r²SCAN gives RbSO3F in Pnma a principal EFG component Vzz at the Rb site of -2.61 ×10²¹ V/m², an EFG asymmetry (Rb) of 0.36, a magnitude of e²qQ/h at the Rb site of 8.42 MHz, a position of the highest-frequency peak in the rubidium NQR spectrum of 4.30 MHz, a principal EFG component Vzz at the S site of 10.3 ×10²¹ V/m² and an EFG asymmetry (S) of 0.05.
a dielectric-dependent hybrid + SOC predicts that Sr0.5Pb0.5ZrO3/CaZrO3 on PbSnO3(001) (remark: this method failed a lab check: barrier for electrons) has a CBO (CaZrO₃ − Sr₀.₅Pb₀.₅ZrO₃) of 0.605 eV.
r2SCAN+U+rVV10 gives CrSrKCl₆ in P3̄1c a nearest-neighbour Cr–Cl distance of 2.37 Å, a nearest-neighbour Sr–Cl distance of 2.88 Å and a nearest-neighbour K–Cl distance of 3.07 Å.
HSE predicts that SnHfS₃ in Pnma (carriers: electrons) has a minimum eigenvalue of the electron effective mass tensor at the HSE06 level of 0.24 m0, a me* (HSE06, heaviest direction) of 5.73 m0, an assured m*_DOS,e (HSE06) of 1.70 m0, a HSE06 conduction-band complexity factor of 4.1, an assured Fermi surface complexity factor for electrons from HSE06 of 4.1 and a smallest HSE06 direct gap between the first and second conduction bands near the band edge of 0.00 eV.
r²SCAN gives Al₂GaCuRh₂Hf₃ in Amm2 an imaginary part of the dielectric constant due to interband transitions at 0.5 eV of 8.5, an imaginary part of the dielectric constant due to interband transitions at 0.75 eV of 16, an imaginary part of the dielectric constant due to interband transitions at 1 eV of 33, an imaginary part of the dielectric constant due to interband transitions at 1.25 eV of 51, an imaginary part of the dielectric constant due to interband transitions at 1.5 eV of 33 and an imaginary part of the dielectric constant due to interband transitions at 2 eV of 23.
r2SCAN+rVV10 predicts that C₂₆H₂₆Cd₂N₄O₁₀ in P1̄ has an inverse volume compressibility of 13.9 GPa.
r²SCAN predicts that Lu substituting for In in AgInTe2 in I-42d (1 in 8) has a unit-cell edge length a of 6.557 Å, a lattice constant c of 12.80 Å, a doped-site bond distance d_avg, averaged over the 4 nearest neighbours of 2.889 Å and a lattice volume change on a per-atom basis of 0.712 %.
r2SCAN+rVV10 gives I41/amd In2S3(001) on F-43m AlAs(100) a work of separation of 1.75 J m⁻², a shortest nearest-neighbor distance across the interface of 2.25 Å and an interfacial dipole shift of 0.793 eV.
r²SCAN gives La3Ni3Bi4 in I-43d a n(La 5d) per atom summed over filled states of 2.3, a La 5d-band center vs. EF (occupied states) of -2.05 eV, a n(La 4f) per atom summed over filled states of 0.2, a La 4f-band center vs. EF (occupied states) of -1.29 eV, a n(Ni 3d) per atom summed over filled states of 8.9 and a Ni 3d-band center vs. EF (occupied states) of -1.30 eV.
r2SCAN+D3(BJ)-ATM predicts that Sn2OFBr in Cmme (+3.6% shear strain between [010] and [001]) has a lowest optical-branch frequency at the BZ center (negative for an imaginary mode) of 51.06 cm⁻¹, an average high-frequency dielectric constant of 5.625 and an isotropically averaged refractive index n(λ → ∞) of 2.372.
r²SCAN predicts that Al₂Au₄Mg₃ in C2/m has an elastic modulus c44 of 13.5 GPa, an elastic modulus c55 of 16.3 GPa, an elastic modulus c66 of 38.0 GPa, an elastic modulus c15 of -9.5 GPa, an elastic modulus c25 of 11.1 GPa and an elastic modulus c35 of -1.7 GPa.
HISS+SOC predicts that Al₂Fe₂La₂C(010) in C2/m (10.5 Å film) (remark: doubtful: it includes the strain energy of another functional's geometry) has a surface formation energy of 1.64 J m⁻².
r²SCAN predicts that TiGeO4 in I-4m2 (remark: signs depend on the cell's orientation) has a linear electrooptic coefficient r51 (electronic only) of 1.57 pm/V and a linear electrooptic coefficient r13 (electronic only) of 1.60 pm/V.
r2SCAN+rVV10 gives GaHg₂AgSe₄ in I4̄ a G of 14 GPa and an elastic modulus (E) of 40 GPa.
rVV10 predicts that GaTe in R-3m has a cell volume per atom of 31.7 Å3/atom. In experiments on GaTe (C2/m), the volume is 29.94 Å³/atom (diffraction).
r2SCAN+rVV10 shifted to the HSE06 gap gives C₁₄H₁₆O₄S in P1̄ a n (λ = 589 nm, E at 19° to a) of 1.62, a refractive index (589 nm, 30° from c) of 1.80 and a RI at 589 nm (vibration direction 9° from b) of 1.90.